compound; space group; case; functional; remark; theoretical band gap [eV]; expt.
monoclinic HfTi₂O₆; #12; -; HSE06; -; 4.63; -
tetragonal ordered In₀.₂₅Al₀.₇₅P; #115; pressure: 1 GPa; GLLB-SC; -; 2.67; -
NaAgPo; P4/nmm; -; HSE06; -; 0.27; -
rhombohedral ZnCr₃(SO₄)₆; #146; -; HSE06; -; 0.76; -
triclinic C₉H₁₀N₄S₂; #2; -; HSE06; -; 4.21; -
trigonal V₂TiSi₂C₅; #156; (0001) biaxial strain, ε = +1%; PBEsol; -; 0.00; -
rhombohedral Rb₃Y₃NpTe₈; #166; -; HSE06; -; 1.29; -
Er2Ni2Al; Immm; -; PBEsol+DMFT; 4f levels left out; 0.00; -
cubic PdZrF₆; #225; -; HSE06; -; 4.53; -
orthorhombic CsTaB₂O₆; #31; -; HSE06; -; 5.06; -
GeSi5; I-4m2; -; HSE12s; -; 1.08; -
orthorhombic HfTe₅; #63; +1.5% [001] uniaxial strain; HSE06+D3(BJ); -; 0.00; unstrained HfTe5 (Cmcm): band gap = 0.02 eV (single crystal, Arrhenius fit of resistance)
rhombohedral ScI₃; #167; -; r²SCAN; -; 1.85; -
Ba4SiGeS4Se4; Pm; -1.5% uniaxial strain along [010]; r²SCAN; -; 2.56; -
cubic MgCu; #221; -; r²SCAN; -; 0.00; -
ScNi7; Fm-3m; -; r²SCAN; -; 0.00; -
monoclinic Mg₂CdZnS₄; #8; -; HSE06; -; 3.41; -
rhombohedral Li₂MnGe₃O₈; #166; -; HSE06; -; 2.89; -
hexagonal ReTc; #187; -; r²SCAN; -; 0.00; -
trigonal La₃Tl₂Ga; #164; -; HSE06; -; 0.00; -
tetragonal Hf₂GeSiO₈; #115; (001) biaxial strain, ε = +1.5%; HSE06@PBE; -; 4.30; -
tetragonal ordered Sn₀.₅Ge₀.₅O₂; #109; -; HSE06; -; 3.06; -
tetragonal Mo₄C; #141; -; HSE06; -; 0.00; -
tetragonal Pb₄ZnS₅; #79; -; HSE06; -; 1.65; -
triclinic Hg₃As₂Br₂; #2; -; r2SCAN+rVV10; -; 1.02; -
orthorhombic ordered BaSe₀.₈S₀.₂; #71; -; HSE06; -; 2.84; -
SnGeSSe3; P21/m; sheet, 1 layer; HSE12s; doubtful: differences from other cells or methods may come from unequal k-meshes, smearings or other settings; 1.02; -
rhombohedral CaHgBr₂; #166; -; HSE06; -; 3.75; -
Ba3Co3Fe2O12; Ia-3d; -; r2SCAN+U; -; 1.33; -
tetragonal Nb₂Pd; #129; -; HSE06; -; 0.00; -
orthorhombic InCl₂F; #71; -; HSE06; -; 4.77; -
triclinic C₁₂H₁₄N₄O₄; #2; -; HSE06; -; 2.52; -